First-principles data

Compound; Space group; System; Functional; Remark; Energy of formation [eV/atom]; expt.
Au2MgSc; Fm-3m, #225; -; PET-MAD-S 1.6 (machine-learned potential); -; -0.76; -
Hf2NiRh5; Pbam, #55; -; DFT-r2SCAN; -; -0.73; -
FePd3; I4/mmm, #139; -; MACE-MPA-0 (machine-learned potential); -; -0.10; FePd3 (Pm-3m): formation enthalpy -63.99 kJ/mol (high-temperature direct synthesis calorimetry)
Ca3Na6O12U2; C2, #5; -; DFT-r2SCAN; -; -2.78; -
As2Cs4O5; Cm, #8; -; r2SCAN+rVV10; -; -1.74; -
PbSeBr6; R-3; -; r2SCAN+rVV10; -; -0.42; -
Mg3Se8V2; R-3m, #166; -; DFT-r2SCAN; -; -0.75; -
Cu2GeMgTe4; I-42m, #121; -; DFT-r2SCAN; -; -0.34; -
MgHf3N4; Pm-3m; -; DFT-r2SCAN; -; -1.93; -
CdMg3O4; Pmmm, #47; -; DFT-r2SCAN; -; -2.46; -
lead germanate (Pb5Ge3O11); P3, #143; -; vdW-DF2; -; -1.60; -
CaPd3Sc2; P4/mmm, #123; -; DFT-HSE06; -; -0.97; -
CMo2N3Ti2; Imm2, #44; -; rSCAN; doubtful: it includes the strain energy of another functional's geometry; -0.99; -
In2Sc3P2N3; C2/m; -; PET-OMAD-S (machine-learned potential); -; -0.84; -
CuSrZn; P-6m2, #187; -; DFT-r2SCAN; -; -0.14; -
Sn0.119Ti0.881O2; P4_2/mnm, #136; randomly substituted solid solution; DFT-r2SCAN; -; -3.13; -
PbS2Zn; Pmn2_1, #31; -; SevenNet-l3i5 (machine-learned potential); -; -0.61; -
Al10CaCu2; Fmmm, #69; -; DFT-r2SCAN; -; -0.14; -
Se8Sr6Zr; Fm-3m, #225; -; DFT-r2SCAN; -; -2.20; -
F5K2LiRb2; C2/m, #12; -; rMS-RPBEl; doubtful: it includes the strain energy of another functional's geometry; -2.47; -
SrGaGe; P3m1; -; DFT-r2SCAN; -; -0.62; -
AuBiLa; P6_3/mmc, #194; -; r2SCAN+rVV10; -; -0.95; -
C2MoZr2; P4/mbm, #127; -; DFT-r2SCAN; -; -0.46; -
CrFe5Ta6; Cmmm, #65; -; DFT-r2SCAN; -; -0.03; -